According to r2SCAN meta-GGA, DyCuPb [P6₃mc] has a states at the Fermi level per eV per atom of its element (Dy 5d) of 0.22, a states at the Fermi level per eV per atom of its element (Cu 3d) of 0.033, a states at the Fermi level per eV per atom of its element (Pb 6s) of 0.003 and a states at the Fermi level per eV per atom of its element (Pb 6p) of 0.072. According to r2SCAN+U and HSE06, NiGa₂O₄ [Imma] has a static dielectric constant of 9.9. At the HSE06 hybrid DFT level, GaSeBr [Pmn2₁] shows a calculated band gap of 3.26 eV. At the DFT (PBEsol) level, PdAu₂In₂ [P-3m1] (in the CoAu₂In₂ lattice) shows a density of states within about 0.2 eV of the Fermi level of 0.351 states/eV per atom. According to r2SCAN+rVV10 shifted to the HSE06 gap, VSe2 [P-6m2] has a refractive index at 589 nm (across c) of 4.31 and a refractive index at 589 nm (along c) of 3.71. At the r2SCAN meta-GGA level, GeVS₂ [P6₃/mmc] shows a states at the Fermi level of 0.31 per eV per atom. According to DFT (PBEsol), ferroelectric LiTaO3 [R3c] (remark: without LO-TO splitting) has a highest zone-center phonon of 906 cm⁻¹. At the r2SCAN meta-GGA level, La17Al4Si9N33 [F-43m] shows an energy above hull of 3 meV/atom, a cohesive energy of 6.05 eV/atom and a density of 5.79 g/cm³. At the r2SCAN meta-GGA level, CaSeO₄ [Cmce] shows an elastic constant (C44) of 32.3 GPa, an elastic constant (C55) of 39.9 GPa and an elastic constant (C66) of 8.4 GPa. At the WC level, ε-Ag₃Sn [Pmmn] shows a calculated band gap of 0.00 eV. Experiment gives it a band gap of 0 eV (a metal, no gap). According to r2SCAN+U shifted to the HSE06 gap, WP₄O₁₂ [C2/m] has a refractive index at long wavelengths of 1.59, an electronic permittivity of 2.54, a refractive index at 589 nm of 1.63, a birefringence at long wavelengths of 0.089, a birefringence at 589 nm of 0.131 and an onset of direct absorption at 1 per μm of 3.06 eV. At the r2SCAN meta-GGA level, CeCu₂Ge₂ [I4/mmm] shows a largest spin moment within a sphere of 0.89 μB. As measured, CeCu2Ge2 (I4/mmm) has an ordered moment of 1.04 μB (tetragonal, single crystal, for Ce, 1.5 K, neutron diffraction). According to HSE06 hybrid DFT, InAl7N8 [Cm] has a calculated band gap with spin-orbit coupling of 4.52 eV. According to r2SCAN meta-GGA, LaPd3Zn9 [C2/m] has a permittivity at 633 nm (ε1) of -9.9 and a permittivity at 633 nm (ε2) of 13. According to r2SCAN+rVV10, ZrVAt₆ [P-31m] has a quadrupole coupling size (V) of 0.595 MHz, a highest NQR line (V) of 0.127 MHz, a field gradient Vzz (At) of -56.6 ×10²¹ V/m² and a field gradient's asymmetry (At) of 0.60. At the r2SCAN meta-GGA level, Ir₂Pt₃ [R-3m] shows a formation energy of 0.01 eV per atom.